NbSi in Cmcm, (111) surface
functional: r2SCAN meta-GGA
surface energy per unit area: 1.40 J/m²

LaB3O6 in C2/c, electrons
functional: r2SCAN with spin–orbit coupling
remark: The electrons are so heavy that they may hop rather than move in bands, which the calculation assumes
(S²σ/τ)_max at T = 300 K: 1.4 ×10¹⁰ W/(m K² s)
(S²σ/τ)_max at T = 600 K: 1.1 ×10¹⁰ W/(m K² s)
(S²σ/τ)_max at T = 900 K: 0.87 ×10¹⁰ W/(m K² s)

CsZnI3 in Cmc21, at a pressure of 6 GPa
functional: r2SCAN+D3(BJ)-ATM
computed lowest direct bandgap: 3.083 eV

Li4MoBr6F in F-43m
functional: r2SCAN+U+rVV10
volume per atom: 25.8 Å3/atom

r-BS
functional: r2SCAN+rVV10
n-type DOS effective mass: 2.8 m_0
conduction band effective density of states Nc at 300 K: 1.2e+20 per cm³
energy distance from the lowest conduction band to the next: 0.46 eV
hole effective mass: 0.60 m_0
hole density-of-states effective mass: 0.93 m_0
Nv at 300 K: 2.2e+19 per cm³
experimental value: hole mass = 0.93 m_e (in the basal plane, 295 K, micro-ARPES)

GdCoC(100) in P42/mmc, outermost layer Co2C, subsurface Gd2C
functional: r2SCAN meta-GGA
E_vac − EF: 4.50 eV

NiAuSb2 in P-3m1
functional: r2SCAN meta-GGA
volume-normalised absorption cross-section of a small spherical particle in water over 400–700 nm: 13 μm²/μm³
volume-normalised absorption cross-section of a small spherical particle in water over 700–1350 nm: 3.4 μm²/μm³

Ca8Pd2Sn in C2/m
functional: r2SCAN meta-GGA
remark: metallic, and in good metals electrons carry most of the heat
K/G: 3.46
P-wave velocity VP: 3.68 km s⁻¹
shear wave velocity: 1.68 km s⁻¹
average speed of sound: 1.90 km s⁻¹
T_Debye: 179 K
minimum lattice thermal conductivity κ_min: 0.40 W/mK

TiNb5Ru10B4 in P4/m
functional: r2SCAN meta-GGA
elastic stiffness constant C11: 479 GPa
elastic stiffness constant C12: 197 GPa
elastic stiffness constant C13: 169 GPa
elastic stiffness constant C33: 525 GPa
elastic stiffness constant C44: 156 GPa
elastic stiffness constant C66: 163 GPa

CsCl-type RuSi in Pm-3m, holes
functional: r2SCAN with spin–orbit coupling
remark: The undoped crystal's own electrons and holes change the coefficient by 10 μV/K or more up to 10²⁰ per cm³ at 300 K, up to 10²¹ at 600 K and up to 10²¹ at 900 K, and the second set's often at heavier doping and lower temperature too. Those values, of which some even have their sign reversed, hang on the overlap, and on giving electrons and holes the same relaxation time. HSE06 gives these bands no gap
(S²σ/τ)_max at T = 300 K: 1.1 ×10¹⁰ W/(m K² s)
(S²σ/τ)_max at T = 600 K: 0.25 ×10¹⁰ W/(m K² s)
(S²σ/τ)_max at T = 900 K: 0.013 ×10¹⁰ W/(m K² s)

ScCo2RuC(100) in P4/mmm, outermost layer ScCo, subsurface CoRuC
functional: r2SCAN meta-GGA
E_vac − EF: 3.89 eV

alpha-AgGaO2 in R-3m, +4.5% shear strain between [11-20] and [0001]
functional: DFT (PBEsol)
lowest zone-center optical phonon frequency (negative if imaginary): 82.49 cm-1

Fr4AlSbCl12 in P4/mmm
functional: r2SCAN+rVV10
volume per atom: 30.8 Å3/atom

Ba2OHI in P-1, P-1 order with 43% unlike pairs
functional: PBEsol+D3(BJ)
remark: doubtful: it includes the strain energy of another functional's geometry
relative energy vs. C2/m ordering: 4.204 meV/atom

CaIrO3 in Cmcm
functional: SevenNet-l3i5 (machine-learned potential)
volume per atom: 11.7 Å3/atom
experimental value: volume = 11.30 Å³/atom (100 K, diffraction)

YPtCu in Cmcm
functional: r2SCAN meta-GGA
average partial charge on yttrium by Bader partitioning: 1.74 e
average partial charge on platinum by Bader partitioning: -1.60 e
average partial charge on copper by Bader partitioning: -0.14 e